NASICON-type Na$_4$Zr$_2$Si$_3$O$_{12}$ / r2SCAN / mass density: 3.39 g/cm3
PrOBr [P4/nmm, No. 129], bromine vacancy / r2SCAN+rVV10 with HSE06 band edges / zero-phonon line (ZPL) for hole capture at q = 0: 4.10 eV / lattice relaxation energy for hole capture by the 0 charge state: 0.77 eV / average phonon energy for hole capture in charge state 0: 36 meV / lower bound on the Huang–Rhys factor S for hole capture in charge state 0: 21.4 / classical hole capture barrier from the configuration coordinate diagram (initial charge 0): 3.58 eV / E$_{em}$ (radiative h⁺ capture, initial charge 0): 3.33 eV
ordered Sn$_{0.25}$Ge$_{0.75}$Te [Pmn2$_1$, No. 31], holes / r2SCAN+SOC (remark: The undoped crystal's own electrons and holes change the coefficient by 10 μV/K or more up to 10¹⁸ per cm³ at 600 K and up to 10¹⁹ at 900 K, and the second set's often at heavier doping and lower temperature too. Those values hang on the gap, and on giving electrons and holes the same relaxation time. r2SCAN usually makes a gap too narrow. HSE06 gives these bands a gap of 0.64 eV) / Seebeck coefficient at 300 K and a carrier concentration of 1e+18 cm⁻³: 455 μV K⁻¹ / Seebeck coefficient at 300 K and a carrier concentration of 1e+19 cm⁻³: 265 μV K⁻¹ / Seebeck coefficient at 300 K and a carrier concentration of 1e+20 cm⁻³: 118 μV K⁻¹ / Seebeck coefficient at 300 K and a carrier concentration of 1e+21 cm⁻³: 45 μV K⁻¹
BaAg$_2$CrSe$_4$ [I222, No. 23] / r2SCAN+rVV10 / mean Bader charge on silver atoms: 0.30 e / mean Bader charge on barium atoms: 1.48 e / mean Bader charge on chromium atoms: 1.22 e / mean Bader charge on selenium atoms: -0.82 e
InIrBr$_6$ [C2, No. 5] / r2SCAN+rVV10 / E above hull: 0.0 meV atom⁻¹ / atomization energy per atom: 3.10 eV/atom / mass density: 5.70 g/cm3 / DFT+SOC formation energy: -0.704 eV/atom
sillimanite (Al$_2$SiO$_5$), aluminum self-interstitial / HSE06 / trap level E$_t$ − E$_v$ (3+/2+): 4.51 eV / trap depth E$_c$ − E$_t$ (3+/2+): 2.56 eV / trap level E$_t$ − E$_v$ (2+/+): 4.73 eV / trap depth E$_c$ − E$_t$ (2+/+): 2.34 eV / trap level E$_t$ − E$_v$ (+/0): 5.21 eV / trap depth E$_c$ − E$_t$ (+/0): 1.86 eV
FeSeBr$_7$ [Pc, No. 7] / r2SCAN+U+rVV10 / elastic modulus c$_{46}$: 2.5 GPa
orthorhombic GeS [Pnma, No. 62], sulfur vacancy / HSE06 (remark: further charges may be stable) / trap level E$_t$ − E$_v$ (2+/0): 0.56 eV / trap depth E$_c$ − E$_t$ (2+/0): 1.13 eV / trap level E$_t$ − E$_v$ (0/-): 1.10 eV / trap depth E$_c$ − E$_t$ (0/-): 0.59 eV / trap level E$_t$ − E$_v$ (-/2-): 1.20 eV / trap depth E$_c$ − E$_t$ (-/2-): 0.49 eV
Sc$_4$Ir$_2$Cu [R$\bar{3}$m, No. 166] / r2SCAN / shear modulus: 42.9 GPa / E-modulus: 115 GPa / lateral contraction ratio ν: 0.34 / mass density: 7.99 g/cm3 / bulk modulus of elasticity: 121 GPa / elastic anisotropy (universal index): 0.39
KCaP$_3$O$_9$ [P$\bar{6}$c2, No. 188] / r2SCAN (remark: signs depend on the cell's orientation) / Pockels coefficient r$_{22}$: -0.27 pm/V
PbPdO$_2$ [Imma, No. 74], neutral lead-on-palladium antisite defect, supercell size: 32 atoms / PBEsol+DMFT / maximum dynamically screened moment of a d shell in the paramagnetic state: 0.026 μB / largest instantaneous d-electron local moment: 0.880 μB
Li2SeO4·H2O [P21] / r2SCAN / dimensionless Fröhlich coupling strength for electrons: 2.93 / polaron binding energy for electrons: 198 meV / electron polaron effective mass: 1.3 mₑ / hole Fröhlich coupling constant: 13.7 / average LO phonon energy: 65 meV
CrSnSe$_2$ [P1, No. 1] / r2SCAN / VB1–VB2 splitting in the spin channel of the VBM: 0.20 eV
MnIn2O4 [Fd-3m] / r2SCAN+U / calculated minimum direct energy gap: 1.51 eV
Sr$_{17}$Ta$_{10}$S$_{42}$ [P1, No. 1] / HSE06 / calculated band gap including spin-orbit coupling: 2.62 eV
ordered MgSe$_{1.5}$S$_{0.5}$ [Pm, No. 6] / r2SCAN / mass density: 3.702 g/cm3 / average nearest-neighbor distance: 2.419 Å / lattice parameter along the a axis: 5.398 Å / lattice parameter b: 4.121 Å / cell length c: 6.784 Å / lattice parameter β (conventional cell): 109.3 °
SrPtGe [P2$_1$3, No. 198], holes / HSE06+SOC / Seebeck coefficient at 900 K and a carrier concentration of 1e+18 cm⁻³: 20 μV K⁻¹ / Seebeck coefficient at 900 K and a carrier concentration of 1e+19 cm⁻³: 20 μV K⁻¹ / Seebeck coefficient at 900 K and a carrier concentration of 1e+20 cm⁻³: 20 μV K⁻¹ / Seebeck coefficient at 900 K and a carrier concentration of 1e+21 cm⁻³: 20 μV K⁻¹
H5MnRb3 [I4/mcm, tetragonal] / r2SCAN / largest local spin moment inside an integration sphere: 3.42 μB
Sr$_2$AgRhO$_5$ [Cmcm, No. 63] / r2SCAN / main component V$_{zz}$ of the EFG tensor at Rh: -2.97 ×10²¹ V/m² / η$_Q$(Rh): 0.19
MgAl$_2$O$_4$ spinel, under biaxial strain of -1.6% in the (111) plane / PET-MAD-S 1.6+D3(BJ) (machine-learned potential) / volume per atom: 9.1 A^3/atom [experimental value: unstrained MgAl2O4 (Fd-3m): volume 9.87 Å³/atom (diffraction)]
O3-NaCrO2 [R-3m] / r2SCAN+U / largest local spin moment inside an integration sphere: 2.45 μB
YPd7P2 [I4/mmm] / r2SCAN / main component V$_{zz}$ of the EFG tensor at Y: -0.63 ×10²¹ V/m² / η$_Q$(Y): 0.00 / main component V$_{zz}$ of the EFG tensor at P: 1.33 ×10²¹ V/m² / η$_Q$(P): 0.00
Zr$_2$CuAs$_4$ [P$\bar{4}$m2, No. 115], under biaxial strain of -1.5% in the (001) plane / r2SCAN / volume per atom: 18.3 A^3/atom
CaMg$_5$P$_4$ [P$\bar{3}$m1, No. 164] / r2SCAN / main component V$_{zz}$ of the EFG tensor at Ca: -0.22 ×10²¹ V/m² / η$_Q$(Ca): 0.00 / unsigned quadrupole coupling constant (QCC) of Ca: 0.221 MHz / highest zero-field quadrupole resonance frequency of the Ca nuclei: 0.047 MHz